First-principles data

crystal, symmetry, experiment, theory, remark, result
Ho4PdGa12, Im-3m, -, DFT (r2SCAN), -, V/N 18.3 Å^3/atom
Fm-3m LaH2(110) on P63/mmc LaSeF(10-10), -, -, r²SCAN+rVV10 with HSE06 band edges, this method failed a lab check: a barrier's change between two metals on one substrate, Schottky barrier to the conduction band -0.19 eV; Schottky barrier to the valence band 2.64 eV
Mg3RhZn8, R3m, -, DFT (r2SCAN), -, σ_abs/V for a small spherical nanoparticle in water at λ = 400–700 nm 9.8 μm²/μm³; σ_abs/V for a small spherical nanoparticle in water at λ = 700–1350 nm 3.1 μm²/μm³
trirutile MnSb2O6, -, MnSb2O6 (P321): volume = 11.75 Å³/atom (diffraction), DFT (r2SCAN), -, V/N 11.7 Å^3/atom